Computed values

crystal & symmetry & system & theory & remark & result & measured \\
\hline
Ti$_4$AlN$_3$ MAX phase & - & Sb substitutional on Al, 16.7% Sb & r2SCAN & - & lattice parameter along the a axis 2.996 angstrom; c-axis length 23.40 angstrom; doped-site bond distance d$_{avg}$, averaged over the 12 nearest neighbours 2.919 angstrom; ΔV$_{atom}$/V$_{atom}$ 0.668 % & - \\
orthorhombic SrSn$_3$Ti$_4$O$_{12}$ & Amm2 & - & r2SCAN & - & lattice parameter along the a axis 7.631 angstrom; unit cell dimension b 7.593 angstrom; c-axis length 9.207 angstrom; theoretical density 5.150 g/cm3; average nearest-neighbor distance ⟨d$_{NN}$⟩ 1.960 angstrom; shortest Sn–neighbor distance in the first coordination shell 2.266 angstrom & - \\
monoclinic Cd$_4$S$_3$Se & C2/m & - & r2SCAN & - & lattice parameter along the a axis 12.93 angstrom; unit cell dimension b 3.898 angstrom; c-axis length 6.756 angstrom; theoretical density 6.191 g/cm3; average nearest-neighbor distance ⟨d$_{NN}$⟩ 2.718 angstrom; cell angle beta (conventional cell) 100.1 degrees & - \\
HCoO2 & R-3m & - & r2SCAN & - & lattice parameter along the a axis 2.848 angstrom; c-axis length 12.92 angstrom; theoretical density 5.049 g/cm3; average nearest-neighbor distance ⟨d$_{NN}$⟩ 1.374 angstrom; minimum atomic pair distance r$_{min}$ 1.199 angstrom & a = 2.849, c = 13.13 Å (heterogenite), density 4.72 g/cm³ \\
SrBe2PAs & I4mm & - & r2SCAN & - & lattice parameter along the a axis 3.735 angstrom; c-axis length 12.69 angstrom; theoretical density 3.967 g/cm3; average nearest-neighbor distance ⟨d$_{NN}$⟩ 2.452 angstrom & - \\
CaYPt2 & P4/mmm & - & r2SCAN & - & lattice parameter along the a axis 3.483 angstrom; c-axis length 6.971 angstrom; theoretical density 10.19 g/cm3; average nearest-neighbor distance ⟨d$_{NN}$⟩ 2.983 angstrom & - \\
orthorhombic Ag$_2$BiAsSe$_4$ & Imma & - & r2SCAN & - & lattice parameter along the a axis 7.973 angstrom; unit cell dimension b 8.181 angstrom; c-axis length 11.39 angstrom; theoretical density 7.287 g/cm3; average nearest-neighbor distance ⟨d$_{NN}$⟩ 2.816 angstrom; shortest Ag–neighbor distance in the first coordination shell 2.786 angstrom & - \\
In3Ga5Se5S3 & P3m1 & at 1 GPa & HSE06+D3 & - & lattice parameter along the a axis 3.774 angstrom; c-axis length 32.02 angstrom; theoretical density 4.979 g/cm3; average nearest-neighbor distance ⟨d$_{NN}$⟩ 2.469 angstrom; shortest S–neighbor distance in the first coordination shell 2.383 angstrom; maximum first-shell S–neighbour separation r$_{max}$ 2.489 angstrom & - \\
tetragonal Sc$_2$InS$_4$ & I4$_1$/amd & - & r2SCAN & - & lattice parameter along the a axis 7.647 angstrom; c-axis length 10.81 angstrom & - \\
stannite copper zinc germanium selenide & I-42m & - & revPBE & - & lattice parameter along the a axis 5.707 angstrom; c-axis length 11.408 angstrom & a = 5.622, c = 11.06 Å (stannite, 300 K) \\
cooperite (platinum(II) sulfide) & - & - & r²SCAN-L & - & lattice parameter along the a axis 3.519 angstrom; c-axis length 6.150 angstrom & a = 3.465, c = 6.104 Å (cooperite) \\
Ca4Sn2SeS7 & Pm & - & r2SCAN & - & lattice parameter along the a axis 7.139 angstrom; unit cell dimension b 3.966 angstrom; c-axis length 11.51 angstrom; theoretical density 3.572 g/cm3; average nearest-neighbor distance ⟨d$_{NN}$⟩ 2.638 angstrom; cell angle beta (conventional cell) 90.04 degrees & - \\
monoclinic Mn$_3$Rh$_2$Se$_8$ & C2/m & Ir substitutional on Rh, 1 in 4 & r2SCAN & not the ground state & lattice parameter along the a axis 12.62 angstrom; unit cell dimension b 7.299 angstrom; c-axis length 6.539 angstrom; doped-site bond distance d$_{avg}$, averaged over the 6 nearest neighbours 2.504 angstrom; ΔV$_{atom}$/V$_{atom}$ 0.300 % & - \\
LaFe2PN & Cmcm & - & r2SCAN & - & lattice parameter along the a axis 3.771 angstrom; unit cell dimension b 10.56 angstrom; c-axis length 6.724 angstrom; theoretical density 7.333 g/cm3; average nearest-neighbor distance ⟨d$_{NN}$⟩ 2.059 angstrom; minimum atomic pair distance r$_{min}$ 1.789 angstrom & - \\
orthorhombic SnSiO$_4$ & C222$_1$ & - & r2SCAN & - & lattice parameter along the a axis 7.208 angstrom; unit cell dimension b 7.220 angstrom; c-axis length 7.416 angstrom; theoretical density 3.628 g/cm3; average nearest-neighbor distance ⟨d$_{NN}$⟩ 1.679 angstrom & - \\
hexagonal Sr$_2$Zn$_3$Al & P-6m2 & +2% biaxial strain in the (11-20) plane & r2SCAN & - & lattice parameter along the a axis 4.598 angstrom; c-axis length 8.744 angstrom; theoretical density 4.198 g/cm3; average nearest-neighbor distance ⟨d$_{NN}$⟩ 2.873 angstrom; shortest Zn–neighbor distance in the first coordination shell 2.616 angstrom; maximum first-shell Zn–neighbour separation r$_{max}$ 2.671 angstrom & - \\
trigonal WMo$_2$O$_8$ & P-3m1 & +3% biaxial strain in the (0001) plane & r²SCAN+rVV10 & - & lattice parameter along the a axis 5.806 angstrom; c-axis length 5.496 angstrom; theoretical density 5.214 g/cm3; average nearest-neighbor distance ⟨d$_{NN}$⟩ 1.793 angstrom; shortest O–neighbor distance in the first coordination shell 1.705 angstrom; maximum first-shell O–neighbour separation r$_{max}$ 1.941 angstrom & - \\
monoclinic Ba$_2$B$_6$O$_9$(OH)$_4$ & P2$_1$ & - & revPBE+D3 & - & lattice parameter along the a axis 6.872 angstrom; unit cell dimension b 8.756 angstrom; c-axis length 8.497 angstrom; angle β between lattice vectors a and c 100.80 degrees & - \\
triclinic Ba2LaRuO6 & P-1, no. 2 & pressure: 8 GPa & HSE06 & not the ground state & lattice parameter along the a axis 5.892 angstrom; unit cell dimension b 5.888 angstrom; c-axis length 5.930 angstrom; theoretical density 6.891 g/cm3; average nearest-neighbor distance ⟨d$_{NN}$⟩ 2.112 angstrom; shortest O–neighbor distance in the first coordination shell 1.924 angstrom & - \\
tetragonal Ti$_3$WZn$_2$ & P4/mmm & Hg substitutional on Zn, 1 in 8 & r2SCAN & - & lattice parameter along the a axis 3.196 angstrom; c-axis length 9.335 angstrom; doped-site bond distance d$_{avg}$, averaged over the 14 nearest neighbours 2.983 angstrom; ΔV$_{atom}$/V$_{atom}$ 1.726 % & - \\
orthorhombic BaCrO$_4$ (barium chromate) & Pnma & - & revPBE & - & lattice parameter along the a axis 9.207 angstrom; unit cell dimension b 5.843 angstrom; c-axis length 7.527 angstrom & a = 9.103, b = 5.526, c = 7.337 Å (diffraction, on the paper's own axes) \\
tetragonal Y$_3$Au$_2$Ga & P4/mmm & - & PBEsol & - & lattice parameter along the a axis 3.535 angstrom; c-axis length 10.69 angstrom; theoretical density 9.077 g/cm3; average nearest-neighbor distance ⟨d$_{NN}$⟩ 3.057 angstrom & - \\
CaSn2Br6 & C2/m & - & rVV10 & - & lattice parameter along the a axis 14.60 angstrom; unit cell dimension b 4.310 angstrom; c-axis length 9.680 angstrom; theoretical density 4.157 g/cm3; average nearest-neighbor distance ⟨d$_{NN}$⟩ 2.947 angstrom; cell angle beta (conventional cell) 96.93 degrees & - \\
BaCu2O4 & I41/a & - & r2SCAN & - & lattice parameter along the a axis 6.271 angstrom; c-axis length 9.491 angstrom; theoretical density 5.845 g/cm3; average nearest-neighbor distance ⟨d$_{NN}$⟩ 1.962 angstrom & - \\